{"formula": "Ta2Co", "sg": "I4/mcm", "experiment": "volume = 15.49 Å³/atom (diffraction)", "xc": "DFT-PBEsol", "average volume per atom [Å³ per atom]": 15.1}
{"formula": "triclinic Au2Cu3Ni2O8", "sg": "#2", "xc": "r²SCAN+U", "average volume per atom [Å³ per atom]": 13.1}